Formula; Space group; Case; Functional; Remark; Result; lab value
Mg8Au2Ga; C2/m; -; DFT (r2SCAN); -; "energy above the hull (EAH) 30 meV/atom; cohesive energy (E_coh) 2.45 eV atom⁻¹; density of states at the Fermi level 0.30 per eV per atom; bare electronic specific heat coefficient γ 7.8 mJ/(mol K²); theoretical density 5.00 g/cc; formation energy with SOC -0.340 eV atom⁻¹"; -
a-(ZnO)0.851(Ga2O3)0.149; -; -; r2SCAN+rVV10; a learned potential made the glass; "vibrational entropy at 300 K 2.73 k_B per atom; zero-point energy 61.3 meV/atom"; -
Zn2P2S6; R-3; -; r2SCAN+rVV10; -; "isochoric heat capacity CV at T = 50 K 54 J/(mol K); isochoric heat capacity CV at T = 100 K 120 J/(mol K); isochoric heat capacity CV at T = 200 K 186 J/(mol K); isochoric heat capacity CV at T = 298 K 214 J/(mol K); isochoric heat capacity CV at T = 600 K 239 J/(mol K); isochoric heat capacity CV at T = 1000 K 246 J/(mol K)"; -
Cs2BiWO4(PO4); Ibca; -; DFT (r2SCAN); -; "vib. entropy (50 K) 61 J/(mol K); vib. entropy (100 K) 146 J/(mol K); vib. entropy (200 K) 270 J/(mol K); vib. entropy (298 K) 361 J/(mol K); vib. entropy (600 K) 552 J/(mol K); vib. entropy (1000 K) 707 J/(mol K)"; -
Cu50Hf50 amorphous alloy; -; -; DFT (r2SCAN); a learned potential made the glass; "density of states at the Fermi level 0.72 per eV per atom; Sommerfeld constant from the bare density of states 2.0 ×10⁻⁴ k_B/K per atom"; -
Zr3TiCo3; C2/m; -; DFT (r2SCAN); -; "energy above the hull (EAH) 119 meV/atom; cohesive energy (E_coh) 5.31 eV atom⁻¹; density of states at the Fermi level 0.71 per eV per atom; bare electronic specific heat coefficient γ 11.69 mJ/(mol K²); theoretical density 7.20 g/cc"; -
Cs2CeCl6; P-3m1; -; r2SCAN+rVV10; -; "vib. entropy (50 K) 83.7 J/(mol K); vib. entropy (100 K) 184.5 J/(mol K); vib. entropy (200 K) 317.7 J/(mol K); vib. entropy (298 K) 402.3 J/(mol K); vib. entropy (600 K) 555.3 J/(mol K); vib. entropy (1000 K) 669.6 J/(mol K)"; -
Y2ScNi; Imm2; -; DFT (r2SCAN); -; "energy above the hull (EAH) 95 meV/atom; cohesive energy (E_coh) 4.37 eV atom⁻¹; density of states at the Fermi level 1.11 per eV per atom; bare electronic specific heat coefficient γ 10.48 mJ/(mol K²); theoretical density 4.85 g/cc"; -
Nb5VW2; I4/mmm; -; DFT (r2SCAN); -; "energy above the hull (EAH) 54 meV/atom; cohesive energy (E_coh) 6.59 eV atom⁻¹; density of states at the Fermi level 1.05 per eV per atom; bare electronic specific heat coefficient γ 19.84 mJ/(mol K²); theoretical density 10.8 g/cc; formation energy with SOC 0.015 eV atom⁻¹"; -
Zr10WSb5; I422; -; DFT (r2SCAN); -; "energy above the hull (EAH) 40 meV/atom; cohesive energy (E_coh) 5.51 eV atom⁻¹; density of states at the Fermi level 0.77 per eV per atom; bare electronic specific heat coefficient γ 29.1 mJ/(mol K²); theoretical density 8.02 g/cc; formation energy with SOC -0.657 eV atom⁻¹"; -
Sr2Pd4AgSn3; P-4m2; -; DFT (r2SCAN); -; "energy above the hull (EAH) 8 meV/atom; cohesive energy (E_coh) 3.93 eV atom⁻¹; density of states at the Fermi level 0.46 per eV per atom; bare electronic specific heat coefficient γ 10.7 mJ/(mol K²); theoretical density 7.74 g/cc; formation energy with SOC -0.659 eV atom⁻¹"; -
Fe3Ir5; Cmmm; -; DFT (r2SCAN); -; "energy above the hull (EAH) 42 meV/atom; cohesive energy (E_coh) 6.32 eV atom⁻¹; density of states at the Fermi level 0.82 per eV per atom; bare electronic specific heat coefficient γ 15.52 mJ/(mol K²); theoretical density 17.25 g/cc; formation energy with SOC -0.117 eV atom⁻¹"; -
YbAuAs; P63/mmc; -; DFT (r2SCAN); -; "energy above the hull (EAH) 17 meV/atom; cohesive energy (E_coh) 3.75 eV atom⁻¹; density of states at the Fermi level 0.14 per eV per atom; bare electronic specific heat coefficient γ 0.99 mJ/(mol K²); theoretical density 11.35 g/cc; formation energy with SOC -0.972 eV atom⁻¹"; -
A15 Nb3Te; -; -; DFT (r2SCAN); -; "energy above the hull (EAH) 29 meV/atom; cohesive energy (E_coh) 5.62 eV atom⁻¹; density of states at the Fermi level 0.51 per eV per atom; bare electronic specific heat coefficient γ 4.76 mJ/(mol K²); theoretical density 9.22 g/cc; formation energy with SOC -0.224 eV atom⁻¹"; -
RhPtNi2; P4mm; -; PBEsol+DMFT; -; electronic specific-heat coefficient γ 32.444 mJ/(mol K²); -
InB3O6; C2; -; r2SCAN, harmonic; -; "high-to-low edge ratio of the lowest-lying vibrational band gap at the r2SCAN level (1 if no gap opens) 1.07; zero-point energy EZP from r2SCAN phonons 115.8 meV/atom; harmonic vibrational entropy at 298 K from r2SCAN 138 J/(mol K)"; -
K2V3O8; P4bm; -; harmonic phonons in HSE06 (with PBEsol+U's Born charges); -; "HSE06 vibrational entropy S_vib at 298 K 320 J/(mol K); harmonic vibrational specific heat Cv at T = 298 K calculated with HSE06 243 J/(mol K); first phononic band gap edge ratio ω_top/ω_bottom from HSE06 (1 when there is no gap) 1.11; highest Γ-point phonon frequency without LO-TO splitting (HSE06) 1056 cm-1; largest imaginary phonon frequency (HSE06, given as negative, 0 if none) 0 cm-1; minimum Γ-point optical mode frequency with the HSE06 hybrid functional (imaginary modes negative) 34 cm-1"; highest zone-centre phonon 972 cm⁻¹ (fresnoite, single crystal, polarised Raman scattering)
Ir3Si2; P-3m1; -; DFT (r2SCAN); -; "energy above the hull (EAH) 0.0 meV/atom; cohesive energy (E_coh) 6.82 eV atom⁻¹; density of states at the Fermi level 0.20 per eV per atom; bare electronic specific heat coefficient γ 2.30 mJ/(mol K²); theoretical density 14.89 g/cc; formation energy with SOC -0.647 eV atom⁻¹"; Ir3Si2 (hexagonal, P63/mmc): density 15.22 g/cm³
Ru2Ir3Ag3; Pmm2; on the lattice of Ru2Co3Ag3; PBEsol+DMFT; -; electronic specific-heat coefficient γ 29.648 mJ/(mol K²); -
Sm5Ir2; C2/c; -; DFT (r2SCAN); 4f levels left out; "density of states at the Fermi level 0.95 per eV per atom; bare electronic specific heat coefficient γ 15.75 mJ/(mol K²); theoretical density 9.74 g/cc; DOS(EF) (with SOC) 0.96 per eV per atom"; -
Mn5Sb4; I4/m; -; DFT (r2SCAN); -; "energy above the hull (EAH) 68 meV/atom; cohesive energy (E_coh) 3.07 eV atom⁻¹; density of states at the Fermi level 0.31 per eV per atom; bare electronic specific heat coefficient γ 6.48 mJ/(mol K²); theoretical density 6.25 g/cc; formation energy with SOC -0.144 eV atom⁻¹"; -
CoPt3Al4; R3; -; PBEsol+DMFT; -; electronic specific-heat coefficient γ 17.832 mJ/(mol K²); -
Ru5PdGa6; Immm; -; DFT (r2SCAN); -; "energy above the hull (EAH) 1 meV/atom; cohesive energy (E_coh) 4.80 eV atom⁻¹; density of states at the Fermi level 0.45 per eV per atom; bare electronic specific heat coefficient γ 12.8 mJ/(mol K²); theoretical density 10.5 g/cc"; -
In2AlAsSe3; Cm; -; r2SCAN+rVV10; -; "isochoric heat capacity CV at T = 50 K 63.7 J/(mol K); isochoric heat capacity CV at T = 100 K 112.7 J/(mol K); isochoric heat capacity CV at T = 200 K 151.2 J/(mol K); isochoric heat capacity CV at T = 298 K 163.1 J/(mol K); isochoric heat capacity CV at T = 600 K 171.5 J/(mol K); isochoric heat capacity CV at T = 1000 K 173.6 J/(mol K)"; -
SrPdPt2Ga2; P-3m1; -; DFT (r2SCAN); -; "energy above the hull (EAH) 48 meV/atom; cohesive energy (E_coh) 4.68 eV atom⁻¹; density of states at the Fermi level 0.38 per eV per atom; bare electronic specific heat coefficient γ 5.40 mJ/(mol K²); theoretical density 10.41 g/cc; formation energy with SOC -0.830 eV atom⁻¹"; -
Mg2PdF8; C2/m; -; DFT (r2SCAN); -; "isochoric heat capacity CV at T = 50 K 30 J/(mol K); isochoric heat capacity CV at T = 100 K 90 J/(mol K); isochoric heat capacity CV at T = 200 K 178 J/(mol K); isochoric heat capacity CV at T = 298 K 220 J/(mol K); isochoric heat capacity CV at T = 600 K 258 J/(mol K); isochoric heat capacity CV at T = 1000 K 268 J/(mol K)"; -
CaMgRh2O5; P2/m; -; PET-MAD, harmonic, on a structure that the potential relaxed and DFT didn't; -; "upper-to-lower edge frequency ratio of the lowest phonon band gap (machine-learning potential, 1 if no gap) 1; MLIP zero-point energy E_ZPE 70.1 meV/atom; vibrational entropy at 298 K from a machine-learning potential 144.0 J/(mol K)"; -
CePt2Sn; P63/mmc; -; DFT (r2SCAN); -; "energy above the hull (EAH) 11 meV/atom; cohesive energy (E_coh) 5.64 eV atom⁻¹; density of states at the Fermi level 1.08 per eV per atom; bare electronic specific heat coefficient γ 10.20 mJ/(mol K²); theoretical density 12.69 g/cc; formation energy with SOC -0.966 eV atom⁻¹"; -
Sr2ZnAs2; Cmc21; -; r2SCAN+rVV10; -; "vib. entropy (50 K) 25.0 J/(mol K); vib. entropy (100 K) 75.0 J/(mol K); vib. entropy (200 K) 148.0 J/(mol K); vib. entropy (298 K) 195.5 J/(mol K); vib. entropy (600 K) 281.0 J/(mol K); vib. entropy (1000 K) 344.5 J/(mol K)"; -
Fe3Ni13; P-6m2; -; DFT (r2SCAN); -; "energy above the hull (EAH) 20 meV/atom; cohesive energy (E_coh) 4.73 eV atom⁻¹; density of states at the Fermi level 0.74 per eV per atom; bare electronic specific heat coefficient γ 28.0 mJ/(mol K²); theoretical density 8.97 g/cc"; -
LuBiO3; R3c; -; a learned potential, harmonic, on a structure that the potential relaxed and DFT didn't; -; "upper-to-lower edge frequency ratio of the lowest phonon band gap (machine-learning potential, 1 if no gap) 1.04; MLIP zero-point energy E_ZPE 52.2 meV/atom; vibrational entropy at 298 K from a machine-learning potential 131.5 J/(mol K)"; -
La5Sn2Bi; I4/mcm; -; DFT (r2SCAN); -; "energy above the hull (EAH) 24 meV/atom; cohesive energy (E_coh) 4.43 eV atom⁻¹; density of states at the Fermi level 0.63 per eV per atom; bare electronic specific heat coefficient γ 11.92 mJ/(mol K²); theoretical density 6.92 g/cc; formation energy with SOC -0.863 eV atom⁻¹"; -